thortveitite-type In2Si2O7 | GGA-PBEsol | average linear thermal expansion coefficient at 300 K: 2.200 ppm/K | mean Gruneisen parameter ⟨γ⟩ (300 K): 0.444 | Cp (300 K): 189.5 J/(mol K) | entropy (298.15 K): 189.5 J/(mol K)
Sc6BCSn2 (Fm-3m) | PET-OMAD-S (machine-learned potential) | average linear thermal expansion coefficient at 300 K: 8.082 ppm/K | mean Gruneisen parameter ⟨γ⟩ (300 K): 1.189 | Cp (300 K): 217.9 J/(mol K) | entropy (298.15 K): 262.3 J/(mol K)
chalcopyrite MgSiP2 (I-42d) | r2SCAN meta-GGA | average linear thermal expansion coefficient at 300 K: 3.168 ppm/K | mean Gruneisen parameter ⟨γ⟩ (300 K): 0.455 | Cp (300 K): 82.80 J/(mol K) | entropy (298.15 K): 86.80 J/(mol K)
MgSiAsP (I2_12_12_1) | GGA-PBEsol | average linear thermal expansion coefficient at 300 K: 2.236 ppm/K | mean Gruneisen parameter ⟨γ⟩ (300 K): 0.277 | Cp (300 K): 86.36 J/(mol K) | entropy (298.15 K): 105.44 J/(mol K)
GaTiN2 (P4/mmm) | GGA-PBEsol | average linear thermal expansion coefficient at 300 K: 9.837 ppm/K | mean Gruneisen parameter ⟨γ⟩ (300 K): 2.026 | Cp (300 K): 80.80 J/(mol K) | entropy (298.15 K): 75.08 J/(mol K)
antifluorite Mg2Ge (Fm-3m) | r2SCAN meta-GGA | average linear thermal expansion coefficient at 300 K: 14.30 ppm/K | mean Gruneisen parameter ⟨γ⟩ (300 K): 1.359 | Cp (300 K): 70.20 J/(mol K) | entropy (298.15 K): 86.16 J/(mol K); vs measured: linear thermal expansion coefficient 15 10⁻⁶/K (300 K, quoted from Chung et al.), Grüneisen parameter 1.46 (polycrystal, 295 K, macroscopic value from thermal expansion and calorimetry), heat capacity 69.62 J/(mol K) (300 K), standard entropy 86.7 J/(mol K) (298 K)
blue gold (In2Au) | GGA-PBEsol | average linear thermal expansion coefficient at 300 K: 18.34 ppm/K | mean Gruneisen parameter ⟨γ⟩ (300 K): 2.146 | Cp (300 K): 76.74 J/(mol K) | entropy (298.15 K): 140.22 J/(mol K)
VW2N3 (P-62c) | r2SCAN meta-GGA | average linear thermal expansion coefficient at 300 K: 5.321 ppm/K | mean Gruneisen parameter ⟨γ⟩ (300 K): 1.878 | Cp (300 K): 116.46 J/(mol K) | entropy (298.15 K): 104.52 J/(mol K)